Q: What does DFT-r2SCAN give for EuPt2InSi (P4/nmm)?
A: The plasma frequency ω_p is 3.94 eV, the rms Fermi velocity ⟨v_F²⟩^(1/2) is 4.06 ×10⁵ m/s, the λ × ρ_0 is 13.7 ×10⁻¹⁶ Ω m², the ω_p,min is 3.17 eV, the largest principal plasma frequency is 4.27 eV and the electrical resistivity times electron mean free path (ρ·λ) for transport along the best axis is 11.7 ×10⁻¹⁶ Ω m².

Task: estimate the DFT-r2SCAN result for La4YIn (P21/m).
Answer: bulk modulus 32.8 GPa

Task: estimate the GW (G0W0@HSE06) result for the cobalt germanide CoGe (Pnma, #62).
Answer: calculated band gap E_g 1.03 eV
Measurements on CoGe (P213) find a band gap of 0 eV (metallic, no gap).

Q: What does DFT-r2SCAN give for the strontium lanthanum nitride Sr₃La₂N₄ (C2/m, #12)?
A: The C11 is 98.2 GPa, the C12 is 19.0 GPa, the C13 is 36.7 GPa, the C22 is 117 GPa, the C23 is 33.4 GPa and the C33 is 90.5 GPa.

Task: estimate the DFT-r2SCAN result for YGeF₇ (P2₁/c, #14).
Answer: centroid of the Y-projected phonon DOS 199 1/cm, centroid of the Ge-projected phonon DOS 322 1/cm and centroid of the F-projected phonon DOS 326 1/cm

Task: estimate the DFT-PBEsol result for Al₃B₄N₅As₂ (Imm2, #44).
Answer: electronic density of states near the Fermi level (within about 0.4 eV) 0.113 states/eV per atom

Q: What does DFT-HSE06 give for the (110) surface of CdZn7Se8 (F-43m) (ending in Se over Zn4Se2, from the bulk band edges)?
A: The surface electron affinity is 4.07 eV.

Task: estimate the r2SCAN+rVV10 result for the neptunium chloride NpCl₃ (P6₃/m, #176).
Answer: closest Np–Cl contact distance 2.90 Å

Q: What does vdW-DF-C09 give for the aluminum telluride AlTe (Fm3̄m, #225)?
A: The volume is 25.2 Å3/atom.

Task: estimate the AM05 result for Cu2CdSiS4 (Pmn21).
Answer: calculated smallest direct gap 1.14 eV
In experiments on Cu2CdSiS4 (Pmn21), the band gap is 2.45 eV (orthorhombic).

Q: What does DFT-r2SCAN give for AlSr₂SbO₆ (I4/m, #87)?
A: The self-trapping energy E_ST of a hole is 0.232 eV and the self-trapped hole (STH) level above E_v is 1.10 eV.

Task: estimate the r2SCAN + spin-orbit coupling result for p-type conduction in BiCa₄AsO (I4mm, #107).
Answer: (PF/τ)_max (300 K) 3.7 ×10¹⁰ W/(m K² s), (PF/τ)_max (600 K) 10 ×10¹⁰ W/(m K² s) and (PF/τ)_max (900 K) 20 ×10¹⁰ W/(m K² s)